First-principles data

r²SCAN+rVV10 gives Sr(OH)Cl·2H2O [P4/nmm] an energy above the ground-state hull of 2 meV/atom, an atomization energy per atom of 3.96 eV per atom and a theoretical density of 2.82 g cm⁻³.
r²SCAN gives K4ZnSi2O7 [P-1, triclinic] an energy above the ground-state hull of 74 meV/atom, an atomization energy per atom of 4.79 eV per atom and a theoretical density of 2.77 g cm⁻³.
r²SCAN+rVV10 gives dichloroquinacridone [P-1, triclinic] an energy above the ground-state hull of 247 meV/atom, an atomization energy per atom of 5.56 eV per atom and a theoretical density of 1.75 g cm⁻³.
r²SCAN+rVV10 predicts that Pb4I7Br [P3m1] has an energy above the ground-state hull of 6 meV/atom, an atomization energy per atom of 2.77 eV per atom, a theoretical density of 6.01 g cm⁻³ and a ΔEf with SOC of -0.679 eV per atom.
r²SCAN+U predicts that MgV4O4(PO4)4 [P-1, triclinic] has an energy above the ground-state hull of 64 meV/atom and a theoretical density of 3.43 g cm⁻³.
r²SCAN predicts that Ra2YbSbO6 [Fm-3m, cubic] has an energy above the ground-state hull of 0.0 meV/atom, an atomization energy per atom of 5.23 eV per atom and a theoretical density of 9.21 g cm⁻³.
r²SCAN gives calcium neptunate [C2/m, monoclinic] an energy above the ground-state hull of 21 meV/atom, an atomization energy per atom of 6.20 eV per atom, a theoretical density of 7.42 g cm⁻³ and a ΔEf with SOC of -3.270 eV per atom.
r²SCAN predicts that Li6Br5Cl [C2/m] has an energy above the ground-state hull of 11 meV/atom, an atomization energy per atom of 3.24 eV per atom and a theoretical density of 3.31 g cm⁻³.
r²SCAN+rVV10 predicts that IrCl6F2 [P21/c, monoclinic] has an energy above the ground-state hull of 54 meV/atom, an atomization energy per atom of 2.61 eV per atom, a theoretical density of 3.79 g cm⁻³, a ΔEf with SOC of -0.705 eV per atom and an E_coh (SOC) of 2.51 eV per atom.
r²SCAN+rVV10 predicts that Ca2Mg(NO3)6·12H2O [R-3, rhombohedral] has an energy above the ground-state hull of 0.0 meV/atom, an atomization energy per atom of 3.91 eV per atom and a theoretical density of 1.97 g cm⁻³.
r²SCAN gives potassium difluorodioxoiodate [Pca21, orthorhombic] an energy above the ground-state hull of 0.0 meV/atom, an atomization energy per atom of 3.14 eV per atom, a theoretical density of 3.74 g cm⁻³ and a ΔEf with SOC of -1.539 eV per atom. When it is measured, the formation enthalpy is -876.5 kJ/mol, or -1.514 eV/atom (298 K, solution calorimetry).
r²SCAN+rVV10 gives C5H3Ag2N2O5V [P-1] an energy above the ground-state hull of 246 meV/atom, an atomization energy per atom of 5.15 eV per atom and a theoretical density of 3.71 g cm⁻³.
r²SCAN gives Li2Pb3PaS6 [C2/m] an energy above the ground-state hull of 33 meV/atom, an atomization energy per atom of 4.15 eV per atom, a theoretical density of 6.10 g cm⁻³ and a ΔEf with SOC of -1.110 eV per atom.
r²SCAN+U gives cerium orthoniobate [C2/c, monoclinic] an energy above the ground-state hull of 0.0 meV/atom and a theoretical density of 6.01 g cm⁻³.
r²SCAN gives Sr2VO3(PO4) [Cm] an energy above the ground-state hull of 37 meV/atom, an atomization energy per atom of 5.86 eV per atom and a theoretical density of 3.58 g cm⁻³.
r²SCAN+rVV10 predicts that Cs2GeOS2 [C2/m] has an energy above the ground-state hull of 2 meV/atom, an atomization energy per atom of 3.88 eV per atom and a theoretical density of 3.80 g cm⁻³.
r²SCAN+rVV10 predicts that SiH2 [P21/m, monoclinic] has an energy above the ground-state hull of 51 meV/atom, an atomization energy per atom of 3.12 eV per atom and a theoretical density of 1.25 g cm⁻³.
r²SCAN gives Ba2Ta2TeO10 [Pbca, orthorhombic] an energy above the ground-state hull of 0.0 meV/atom, an atomization energy per atom of 6.15 eV per atom, a theoretical density of 6.78 g cm⁻³ and a ΔEf with SOC of -2.764 eV per atom.
r²SCAN+U gives Mn2Fe(PO4)3 [C2/c, monoclinic] an energy above the ground-state hull of 76 meV/atom and a theoretical density of 3.50 g cm⁻³.
r²SCAN+rVV10 gives Na3TlCl6 [P-31c] an energy above the ground-state hull of 0.0 meV/atom, an atomization energy per atom of 3.03 eV per atom, a theoretical density of 3.18 g cm⁻³ and a ΔEf with SOC of -1.656 eV per atom.
r²SCAN+rVV10 predicts that Fr3HI2 [P-3m1] has an energy above the ground-state hull of 64 meV/atom, a theoretical density of 5.12 g cm⁻³ and a ΔEf with SOC of -1.168 eV per atom.
r²SCAN+rVV10 predicts that TlHoSe2 [R-3m] (remark: 4f levels left out) has an energy above the ground-state hull of 0.0 meV/atom, a theoretical density of 7.78 g cm⁻³ and a ΔEf with SOC of -1.571 eV per atom. Experiment gives TlHoSe2 (monoclinic) a density of 7.4 g/cm³ (X-ray).
r²SCAN gives strontium closo-dodecaborate [P31c, trigonal] an energy above the ground-state hull of 0.0 meV/atom, an atomization energy per atom of 4.55 eV per atom and a theoretical density of 1.55 g cm⁻³.
r²SCAN+rVV10 predicts that RbLiU2Se4 [Cmcm, orthorhombic] has an energy above the ground-state hull of 5 meV/atom, an atomization energy per atom of 4.74 eV per atom, a theoretical density of 6.55 g cm⁻³ and a ΔEf with SOC of -1.560 eV per atom.